DFT results

At the GGA-PBEsol level, C2GeSi [No. 160] (+1% biaxial strain in the (0001) plane) shows a lowest optical phonon at the zone centre (negative if imaginary) of 162.6 cm⁻¹, a mean lattice thermal conductivity at 300 K of 163.9 W/(m K), a lattice thermal conductivity across the c axis at 300 K of 189.1 W/(m K), a lattice thermal conductivity along the c axis at 300 K of 113.6 W/(m K) and a mean lattice thermal conductivity at 300 K with a single isotope of each element of 210.8 W/(m K).
At the GGA-PBEsol level, TaGaN2 [P3m1] shows a lowest optical phonon at the zone centre (negative if imaginary) of 98.06 cm⁻¹.
According to GGA-PBEsol, B2PSb [No. 160] (+3% biaxial strain in the (0001) plane) has a lowest optical phonon at the zone centre (negative if imaginary) of 146.7 cm⁻¹.
According to r²SCAN, AgPtRuTi [No. 216] has a lowest optical phonon at the zone centre (negative if imaginary) of 134.2 cm⁻¹.
According to r²SCAN, alpha-Mg (+1% biaxial strain in the (0001) plane) has a lowest optical phonon at the zone centre (negative if imaginary) of 135.3 cm⁻¹, a resistivity from phonons at 300 K (in the basal plane) of 4.457 μΩ cm, a resistivity from phonons at 300 K (along c) of 4.011 μΩ cm, an electron-phonon coupling constant λ of 0.238 and an electrons' mean free path at 300 K of 26.02 nm. In experiments on unstrained Mg (P63/mmc), the resistivity is 3.84 μΩ cm (along c, 293 K, critical evaluation of published data). In experiments on unstrained Mg (hcp, P63/mmc), the resistivity is 4.5 μΩ cm (in the basal plane, 293 K) and the electron–phonon coupling constant is 0.29 (tunnelling, proximity tunnel effect).
According to GGA-PBE, BeS2Zn [No. 115] has a lowest optical phonon at the zone centre (negative if imaginary) of 144.0 cm⁻¹.
According to CHGNet 0.3.0+D3(BJ) (machine-learned potential), CdO2Sn [No. 99] (at 3 GPa) (remark: doubtful: it relaxed to a cell whose proportions differ from the given one's by over 8%) has a lowest optical phonon at the zone centre (negative if imaginary) of 96.27 cm⁻¹.
At the GGA-PBEsol level, double perovskite Ba2ScNbO6 [Fm-3m] (-1.6% biaxial strain in the (001) plane) shows a lowest optical phonon at the zone centre (negative if imaginary) of 37.68 cm⁻¹, a mean electronic relative permittivity of 5.256, a long-wavelength refractive index (mean over directions) of 2.293 and a birefringence (extraordinary less ordinary index) of -0.016.